{"formula": "CePu2Rb2S6", "sg": "C2/m, monoclinic", "xc": "r2SCAN+rVV10", "volume per atom [A^3/atom]": 30.6}
{"formula": "HfRb3Se8Y3", "sg": "R-3m, rhombohedral", "xc": "r2SCAN+rVV10", "volume per atom [A^3/atom]": 31.1}
{"formula": "Zr3PtRh2Zn3", "sg": "P-62m", "xc": "PET-OMat-S (machine-learned potential)", "volume per atom [A^3/atom]": 17.3}
{"formula": "As4Ta3W", "sg": "P-1, triclinic", "xc": "MACE-MPA-0 (machine-learned potential)", "volume per atom [A^3/atom]": 17.2}
{"formula": "Cl6CsIn2Y", "sg": "R3, rhombohedral", "xc": "LDA", "remark": "doubtful: it relaxed to a cell whose proportions differ from the given one's by over 8%", "volume per atom [A^3/atom]": 30.3}
{"formula": "CdPbTe2", "sg": "R3m", "xc": "PBEsol", "volume per atom [A^3/atom]": 39.3}
{"formula": "Fe6GeLa12", "sg": "Im-3, cubic", "xc": "r²SCAN", "volume per atom [A^3/atom]": 28.2}
{"formula": "GeNa2S4Sr", "sg": "R3c, rhombohedral", "xc": "r²SCAN", "volume per atom [A^3/atom]": 23.4, "experiment": "volume = 23.15 Å³/atom (296 K, diffraction)"}